{"formula": "monoclinic Al2SrBa2P4", "sg": "C2/m", "xc": "r2SCAN+rVV10", "average atomic basin volume of barium from Bader analysis [Å^3]": 28.5, "average atomic basin volume of strontium from Bader analysis [Å^3]": 18.3, "average atomic basin volume of aluminum from Bader analysis [Å^3]": 6.9, "average atomic basin volume of phosphorus from Bader analysis [Å^3]": 36.2}
{"formula": "tetragonal B2CS", "sg": "I-42d", "xc": "r2SCAN", "remark": "signs depend on the cell's orientation", "lattice contribution to the linear electro-optic coefficient r63 [pm/V]": -0.66, "lattice contribution to the linear electro-optic coefficient r41 [pm/V]": -0.61}
{"formula": "trigonal nickel monocarbide", "sg": "P-3m1", "xc": "r2SCAN+rVV10", "remark": "the magnetic order is undecided", "net magnetic moment μ [μB/atom]": 0.37}
{"formula": "monoclinic C13H12N4O", "sg": "P21", "xc": "r2SCAN+rVV10", "electron effective mass along [100] [m_0]": 3.5, "m_e*[010] [m_0]": 8.5, "effective mass of electrons along the ab-plane normal [m_0]": 37}
{"formula": "BaIr2Si2", "sg": "P21/c", "case": "dilute As solute", "xc": "r2SCAN", "remark": "it replaces Si; with a chemical potential of -1.85 eV for the replaced atom", "enthalpy of solution from the pure element [eV]": -1.35}
{"formula": "cubic IrRhTiSc", "sg": "F-43m", "xc": "r2SCAN", "formation energy from the elements [eV per atom]": -0.96}
{"formula": "rhombohedral sodium gadolinium sulfide", "sg": "R-3m", "experiment": "NaGdS2 (R-3m): band gap = 3.76 eV (doped, band edge in photoluminescence excitation)", "xc": "HSE06", "calculated direct gap E_g^dir [eV]": 3.22}
{"formula": "triclinic Nb2LaBaO3N3", "sg": "P1", "xc": "HSE06", "formation energy from the elements [eV per atom]": -2.15}
{"formula": "tetragonal SCBO", "sg": "I-42m", "xc": "HSE06", "calculated E_g [eV]": 3.84}
{"formula": "Pd(111)/GaN(11−20) (wurtzite structure)", "xc": "r2SCAN+rVV10", "remark": "this method failed its lab check", "interface separation energy [J/m2]": 2.24, "work of adhesion W_ad (at most 2γ_metal) [J/m2]": 2.24, "wetting angle θ [degrees]": 79}
{"formula": "tetragonal Al2GaPAs2", "sg": "I-4m2", "case": "+3.6% biaxial strain in the (001) plane", "xc": "PET-OMat-S (machine-learned potential)", "strain energy E_s [meV per atom]": 19.11, "average in-plane stress (tensile positive) [GPa]": 3.618}
{"formula": "tetragonal Ga2RuNi9", "sg": "P4/mmm", "xc": "r2SCAN", "Ni 3d electron count per atom (filled states)": 8.8, "barycentre of the filled part of the Ni 3d band referenced to the Fermi energy [eV]": -2.20, "Ru 4d electron count per atom (filled states)": 7.3, "barycentre of the filled part of the Ru 4d band referenced to the Fermi energy [eV]": -3.38, "Ga 4s electron count per atom (filled states)": 1.3, "barycentre of the filled part of the Ga 4s band referenced to the Fermi energy [eV]": -7.67}
{"formula": "tetragonal Cr2Sr3O6", "sg": "I4/mmm", "case": "at 300 K", "xc": "r2SCAN+U", "cubic anharmonicity of the forces at classical thermal amplitudes as a percentage of the harmonic term": 16, "percentage of the inverse lifetime of heat-carrying phonons due to four-phonon collisions": 11, "tunnelling contribution as a percentage of thermal conductivity": 6}
{"formula": "trigonal ScZnNaCl6", "sg": "P-31c", "xc": "r2SCAN+rVV10", "formation energy from the elements [eV per atom]": -2.06}
{"formula": "tetragonal Al4RhLa2Ge2", "sg": "I4/mmm", "xc": "r2SCAN", "remark": "metallic, and in good metals electrons carry most of the heat", "B/G": 1.56, "longitudinal sound velocity [km/s]": 5.32, "shear sound velocity [km/s]": 3.13, "mean sound velocity v_m [km/s]": 3.47, "Debye temperature (Θ_D) [K]": 375, "lower limit of lattice thermal conductivity [W/(m K)]": 0.85}
{"formula": "8H-ZnS", "sg": "P63mc", "case": "(10-10) surface, ending in half a plane of Zn2S2 over Zn3S3, from the bulk band edges", "experiment": "ZnS (zincblende, F-43m): surface electron affinity = 3.9 eV", "xc": "HSE06", "surface electron affinity [eV]": 3.64}
{"formula": "trigonal AlErTeO6", "sg": "P-31c", "xc": "r2SCAN", "electron eff. mass (ab plane) [m_0]": 0.52, "m_e* along c [m_0]": 0.71}
{"formula": "orthorhombic NiTa3C", "sg": "Cmcm", "xc": "r2SCAN", "average Bader charge of Ta [e]": 1.19, "average Bader charge of Ni [e]": -1.47, "average Bader charge of C [e]": -2.10}
{"formula": "monoclinic InF2", "sg": "C2/c", "xc": "r2SCAN with spin–orbit coupling", "undoped electrical conductivity over relaxation time along the best-conducting direction at 900 K [×10¹⁸ per Ω m s]": 0.0017, "undoped σ/τ along the second-best conducting axis at 900 K [×10¹⁸ per Ω m s]": 0.0012, "intrinsic conductivity per relaxation time σ/τ at 900 K along the least conductive axis [×10¹⁸ per Ω m s]": 0.0012}
{"formula": "monoclinic As2Se3(010) with an orthorhombic CuTe(001) overlayer", "xc": "r2SCAN+rVV10", "shortest interatomic distance across the interface [Å]": 3.45, "interfacial dipole energy [eV]": -0.19}
{"formula": "Y3Au2In", "sg": "P4/mmm", "xc": "r2SCAN", "width of the hyperbolic region [eV]": 0.00, "average interband dielectric loss factor ε″ over the 800–2500 nm band": 30}
{"formula": "cubic AuCs2Br", "sg": "Fm-3m", "xc": "r2SCAN", "formation energy from the elements [eV per atom]": -1.24}
{"formula": "CaGa2TeO6", "sg": "C2/c", "xc": "r2SCAN shifted to the HSE06 gap", "zero-frequency electronic refractive index": 1.93, "electronic dielectric constant": 3.73, "refractive index at a wavelength of 589 nm": 1.98, "double refraction at long wavelengths": 0.114, "birefringence at a wavelength of 589 nm": 0.127, "V-number": 27}
{"formula": "tetragonal Pt2LaSbAs", "sg": "P4/nmm", "xc": "r2SCAN", "ε_1 at 633 nm": 3.4, "dielectric loss factor ε″ at 633 nm wavelength": 16}
{"formula": "orthorhombic FeAs4", "sg": "C2221", "xc": "r2SCAN", "energy above the ground-state hull [meV per atom]": 30, "E_coh [eV per atom]": 3.28, "crystal density [g/cm3]": 6.73}
{"formula": "triclinic Cu3GeSi2O9", "sg": "P-1", "xc": "r2SCAN+DMFT at 600 K", "relative DMFT spectral weight of the magnetic ions at the poorer gap edge (taken as 0 for no gap or a gap set by a wide band) [%]": 47}
{"formula": "monoclinic CeTl2GeS4", "sg": "P2/m", "xc": "r2SCAN+rVV10", "m_e*[010] [m_0]": 7.8, "electron mass 2° off the [101] direction [m_0]": 20}
{"formula": "tetragonal Al2CuAgSe4", "sg": "I-42m", "case": "Vac(Ag) defect", "xc": "HSE06", "(0/-) acceptor level above the valence band [eV]": 0.14, "(0/-) acceptor level below the conduction band [eV]": 1.60}
{"formula": "rhombohedral Rh2Cr2N", "sg": "R-3m", "xc": "r2SCAN", "ħω_p [eV]": 3.44, "Fermi-surface rms average of v_F [×10⁵ m/s]": 2.77, "resistivity–mean free path product (ρλ) [×10⁻¹⁶ Ω m²]": 13.4, "lowest free-carrier plasma energy [eV]": 2.06, "Drude plasma energy (maximum over directions) [eV]": 3.95, "product of resistivity and electron mean free path along the most favourable axis [×10⁻¹⁶ Ω m²]": 11.0}
{"formula": "orthorhombic SnGa4S7", "sg": "Pmn21", "xc": "r2SCAN", "average Bader charge of Ga [e]": 1.32, "average Bader charge of Sn [e]": 1.11, "average Bader charge of S [e]": -0.91}
{"formula": "trigonal ordered Sr0.5Ca0.5AuBi", "sg": "P3m1", "case": "2 + 2 superlattice", "xc": "r2SCAN", "crystal density [g/cm3]": 9.272, "average nearest-neighbour interatomic distance [Å]": 2.986, "cell length a [Å]": 4.828, "length of lattice vector c [Å]": 16.67, "mean interatomic distance between calcium and its 14 nearest neighbouring atoms [Å]": 3.511, "mean interatomic distance between strontium and its 14 nearest neighbouring atoms [Å]": 3.664}
{"formula": "monoclinic PtCuSe4", "sg": "C2/m", "xc": "r2SCAN+rVV10", "interband ε_2 at 3 eV": 10, "interband ε_2 at 5 eV": 4.7}